Computed values

At the r²SCAN with HSE06 band edges level, antisite Bi on the Al sublattice in mullite-type Al₄Bi₂O₉ (crystallographic site 4e, x/a = 0, y/b = 0, z/c = 0.26) (remark: further charges may be stable) shows a (−/2−) charge transition level above the VBM of 3.87 eV.

According to r²SCAN+rVV10, the tetragonal NbAs(001)/cubic GaN(110) interface has a shortest interatomic distance across the interface of 1.96 Å.

According to DFT-r2SCAN, hexagonal AgSeY₂ [P6₃/mmc] (elements: metals) has a lowest antisite pair formation energy of 2.91 eV.

According to DFT-r2SCAN, tetragonal B₂Fe₅GeSc₂ [P4/mbm] has an average atomic basin volume of scandium from Bader analysis of 9.7 Å3, an average atomic basin volume of iron from Bader analysis of 12.4 Å3, an average atomic basin volume of germanium from Bader analysis of 16.9 Å3 and an average atomic basin volume of boron from Bader analysis of 9.8 Å3.

According to DFT-r2SCAN, the (011) facet of orthorhombic Ag₂AsRbS₄ [I222] has an E_surf of 0.21 J/m².

At the DFT-HSE06 level, the (011) facet of orthorhombic Ag₃NaO₂ [Ibam] (top layer half a plane of Na, then O, from the bulk band edges) shows a surface EA of 2.65 eV.

According to DFT-r2SCAN, the (001) surface of Ca5Mg4Rh4 [I4/m] (ending in Ca5Mg4Rh4 over Ca5Mg4Rh4) has an E_surf of 0.92 J/m².

According to BEEF-vdW, tetragonal P₂Si₂TaTi [P4mm] has a DOS near EF (about ±0.2 eV) of 0.248 states/eV per atom.

According to DFT-r2SCAN, orthorhombic S₄Sc₂Y [Cmcm] has an average Bader charge of Y of 2.00 e, an average Bader charge of Sc of 1.78 e and an average Bader charge of S of -1.39 e.

At the DFT-r2SCAN level, monoclinic Au₂PtZn₈ [C2/m] shows a plasma frequency of 7.19 eV, a root mean square (RMS) electron velocity on the Fermi surface of 10.3 ×10⁵ m/s, a product of resistivity and mean free path of 10.4 ×10⁻¹⁶ Ω m², a smallest principal plasma frequency of 6.33 eV, an ωp,max of 7.98 eV and a resistivity × MFP along the best axis of 8.85 ×10⁻¹⁶ Ω m².

According to r²SCAN with HSE06 band edges, B vacancy in Ca3(BO3)2 [R-3c] (in the growth that favours it most) has an E_form (EF at midgap) of 1.95 eV.

According to DFT-HSE06, Pm replacing Cd in trigonal CdS₅Zn₄ [P3m1] (Wyckoff position 1a (0, 0, 0)) (remark: 4f levels left out) has a (+/0) charge transition level above the VBM of 2.52 eV and a (+/0) charge transition level below the CBM of 0.05 eV.

According to DFT-PBEsol, tetragonal GeSi₄ [I4̄m2] (at 1.5 GPa) has a lowest ω_opt(Γ) (< 0 if imaginary) of 80.86 cm-1.

At the DFT-r2SCAN level, triclinic Au₅GaIn₂ [P1] shows a single-crystal elastic constant C45 of -3.4 GPa, a single-crystal elastic constant C46 of 1.3 GPa and a single-crystal elastic constant C56 of 1.4 GPa.

According to r²SCAN + spin-orbit coupling, SnGe3S4 [Pm] (remark: The undoped crystal's own electrons and holes change the coefficient by 10 μV/K or more up to 10¹⁸ per cm³ at 900 K, and the second set's often at heavier doping and lower temperature too. Those values hang on the gap, and on giving electrons and holes the same relaxation time. r2SCAN usually makes a gap too narrow. HSE06 gives these bands a gap of 1.45 eV) has a Seebeck coefficient S (undoped, DOS scattering, 600 K) of -618 μV K⁻¹ and a Seebeck coefficient S (undoped, DOS scattering, 900 K) of -473 μV K⁻¹.

According to MS1, rhombohedral AuNi₄ [R3̄m] has a net magnetization of 0.63 μB/atom.

At the DFT-r2SCAN level, the (101̄1) facet of rhombohedral Al₆AuGe₄La₂ [R3̄m] (film thickness 11.0 Å) shows an E_surf of 1.07 J/m².

According to DFT-PBEsol, rhombohedral AlB₄P₅ [R3m] has a heat of formation of -0.29 eV atom⁻¹.

At the HISS level, monoclinic Ga₃In₅N₈ [Cm] shows a volume of 13.5 Å^3/atom.

According to r²SCAN + spin-orbit coupling, electrons in the conduction band of delafossite AgLuO₂ [R3̄m] has a Seebeck coefficient at 300 K and a carrier concentration of 1e+18 cm⁻³ of -425 μV K⁻¹, a Seebeck coefficient at 300 K and a carrier concentration of 1e+19 cm⁻³ of -233 μV K⁻¹, a Seebeck coefficient at 300 K and a carrier concentration of 1e+20 cm⁻³ of -81 μV K⁻¹ and a Seebeck coefficient at 300 K and a carrier concentration of 1e+21 cm⁻³ of -20 μV K⁻¹.

At the DFT-r2SCAN level, tetragonal In₄NiSc₅ [P4/mmm] shows a net magnetization of 0.05 μB/atom.

According to HSE06 + spin-orbit coupling, holes in LiNiH3 [Pm-3m] has a maximum PF/τ at 300 K of 0.11 ×10¹⁰ W/(m K² s).

At the PET-OMat-S+D3(BJ) (machine-learned potential) level, Pt4I3Br9 [P1] shows an incompressibility of 24 GPa.

According to DFT-r2SCAN, tetragonal Y₇Zn [P4/mmm] has an Y 4d orbital occupancy per atom of 2.1, a normalized first moment of the occupied Y 4d projected density of states about EF of -1.02 eV, a Zn 3d orbital occupancy per atom of 9.9 and a normalized first moment of the occupied Zn 3d projected density of states about EF of -7.16 eV.

According to DFT-PBEsol, orthorhombic Ra₃S₄Sr [Cmmm] has a calculated smallest direct gap of 2.065 eV.

According to DFT-r2SCAN, BaZn2GaSi [I4mm] has an unscreened Drude plasma energy of 4.53 eV, a lowest unscreened intraband plasma energy over electric-field directions of 3.72 eV, a ħω of the lowest plasmon of 12.09 eV, a solar absorptance αs (opaque) of 46 %, a VLT (10 nm film) of 24 % and a width of the photon-energy range with hyperbolic dispersion of 0.00 eV.

According to DFT-r2SCAN, NiB [Cmcm] has an rms displacement of Ni along the a axis at 298 K of 0.066 Å, a root-mean-square displacement of nickel atoms along b at 298 K of 0.057 Å, a u_rms,∥c(Ni, 298 K) of 0.068 Å, an rms displacement of B along the a axis at 298 K of 0.072 Å, a root-mean-square displacement of boron atoms along b at 298 K of 0.066 Å and a u_rms,∥c(B, 298 K) of 0.063 Å.

According to r²SCAN with HSE06 band edges, a H interstitial defect in monoclinic Na₃O₆Rb₂Re [C2/m] (defect formation energy minimized over growth conditions) (remark: further charges may be stable) has an E_form (EF at midgap) of -0.31 eV.

At the r²SCAN-L level, the (110) surface of Ni2VP3 [Pmc21] (9.0 Å film) shows a DOS near EF (about ±0.2 eV) of 0.528 states/eV per atom.

As measured, Bi2Te3 (R-3m) has a bulk modulus of 28.1 GPa (powder, equation-of-state fit below 3.2 GPa). At the vdW-DF2, Reuss's bound, as under hydrostatic pressure level, rhombohedral Bi₂Te₃ [R3̄m] shows an incompressibility of 19 GPa.

At the DFT-PBEsol level, tetragonal AgRu [P4/mmm] shows a lowest ω_opt(Γ) (< 0 if imaginary) of 131.2 cm-1.

At the r²SCAN with HSE06 band edges level, Sn replacing In in orthorhombic CuInSe₃Zr [Cmcm] shows a (+/0) charge transition level above the VBM of 0.79 eV and a (+/0) charge transition level below the CBM of 0.00 eV.